DFT results

ordered Zn0.75Cd0.25S in P-43m / DFT-PBEsol / volume per atom: 20.5 Å³/atom
beta-SrSi2 in I41/amd / DFT-PBE / enthalpy of formation: -0.37 eV per atom [observed: formation enthalpy -120.9 kJ/mol (298 K, Knudsen effusion mass spectrometry and weight loss)]
FeTiO3 in P-1 / r2SCAN+U / enthalpy of formation: -2.50 eV per atom [observed: FeTiO3 (ilmenite, R-3): formation enthalpy -1231.9 kJ/mol (298 K, internally consistent dataset, optimised value)]
L10 NiCu in P4/mmm / MACE-MPA-0 (machine-learned potential) / lowest zone-center optical phonon frequency (negative if imaginary): 177.4 cm⁻¹
Mo3Ag in Pm-3m / PET-OMat-S (machine-learned potential) / lowest zone-center optical phonon frequency (negative if imaginary): 127.3 cm⁻¹
PtSe2, two-dimensional (2D) nanosheet, double layer, interlayer rotation 180°, Se over a subsurface Se site / PBE+D3(BJ) / bilayer E_bind per unit area: 0.516 J/m2
NaBO2 in R-3c, gap: HSE06, wavelength: 589, thickness: 500 / r2SCAN with independent particles and HSE06's gap, at long wavelengths / long-wavelength refractive index (IPA): 1.54 / independent-particle birefringence Δn in the long-wavelength limit: 0.097 [observed: refractive index 1.57 (at 589 nm, middle principal value)]
CdSc2Se4, two-dimensional (2D) nanosheet, untwisted bilayer, Se over a subsurface Se site of the other layer / DFT-PBEsol / CBM depth below vacuum: 4.34 eV
Pb2MnWO6 in R-3 / r2SCAN+U / volume per atom: 13.3 Å³/atom
AgHF2 in R-3m / PET-OMAD-S (machine-learned potential) / B0: 49 GPa
BiCl in C2/m / PBE+D3 / crystallographic density Dx: 6.58 g/cm³
AcOBr in P4/nmm, anion: Br / DFT (r2SCAN) / ΔE_hydrolysis (to HBr): 1.09 eV per H₂O
LiSc2Ir in P4/mmm / DFT-PBEsol / crystallographic density Dx: 6.35 g/cm³ / density of states at the Fermi energy: 0.81 per eV per atom
KNaBi2 in P4/mmm / r2SCAN+rVV10, from the optical spectrum / conduction-electron plasma energy: 6.90 eV
Ni3CdN in Pm-3m, (001)-plane biaxial strain: +1% / AM05 / volume per atom: 11.1 Å³/atom [observed: unstrained Ni3CdN (Pm-3m): volume 11.40 Å³/atom (diffraction)]
SnSSe, two-dimensional (2D) nanosheet / HSEsol / theoretical band gap Eg: 1.60 eV
H3C-Si-O-Si(NH)-SH dimer structure at a strain of +1% / DFT-PBE / steric and strain contribution to the energy: 1.01 eV per dimer
Ba2YAsO6 in Fm-3m / DFT-PBEsol / enthalpy of formation: -2.70 eV per atom
NbW3 in P4/mmm / DFT (r2SCAN) / N(E) within ~0.2 eV of EF: 0.355 states/eV per atom / Fermi-surface average of vF: 8.070 10⁵ m/s / arithmetic mean of the Voigt and Reuss shear moduli: 126.0 GPa / isotropic Young's modulus in the Voigt–Reuss–Hill (VRH) scheme: 328.9 GPa / elastic stiffness coefficient c11: 443.6 GPa / elastic stiffness coefficient c12: 223.2 GPa
Ta2CrB2 in P4/mbm / DFT (r2SCAN) / enthalpy of formation: -0.73 eV per atom
LaMnIn in Imma / DFT (r2SCAN) / volume per atom: 25.1 Å³/atom
Ir2ZnAl in P4/mmm / DFT (r2SCAN) / enthalpy of formation: -0.67 eV per atom
beta-Li3Sb, at a pressure of 4.5 GPa / DFT-PBE / volume per atom: 15.8 Å³/atom [observed: Li3Sb (Fm-3m) at ambient pressure: volume 17.75 Å³/atom (diffraction)]
KMn2(CN2)N in P4/mmm / DFT (r2SCAN) / crystallographic density Dx: 3.69 g/cm³ / E_compound − E_competing phases: 240 meV per atom / atomisation energy per atom: 4.49 eV per atom
VFeSb in F-43m, at a pressure of 4 GPa / DFT (LDA) / theoretical minimum vertical band gap: 0.903 eV
wurtzite SiC, +2.4% uniaxial strain parallel to [0001] / PBE0@PBE / theoretical band gap Eg: 3.67 eV [observed: unstrained SiC (2H, P63mc): band gap 3.2 eV]
TiReSi4 in Cmmm / DFT (r2SCAN) / crystallographic density Dx: 7.22 g/cm³ / E_compound − E_competing phases: 57 meV per atom / atomisation energy per atom: 5.56 eV per atom / density of states at the Fermi energy: 0.31 per eV per atom
Ti2NbRu3 in P4/mmm / DFT (r2SCAN) / out-of-plane (c-axis) ρλ product: 26.39 10⁻¹⁶ Ω m²
Ba(OH)F·H2O in Pmc21 / r2SCAN+rVV10 / theoretical direct band gap: 6.00 eV
Th(PO2F2)(PO4) in P21/c / r2SCAN+rVV10 / B0: 37 GPa
RbAuO2 in Cmcm / HSE06 with spin-orbit coupling / HSE06 direct–fundamental gap difference including SOC: 0.49 eV / HSE06 band gap reduction due to spin-orbit coupling: -0.04 eV
HfTaC in R3m / MS2 (remark: doubtful: it includes the strain energy of another functional's geometry) / enthalpy of formation: -0.57 eV per atom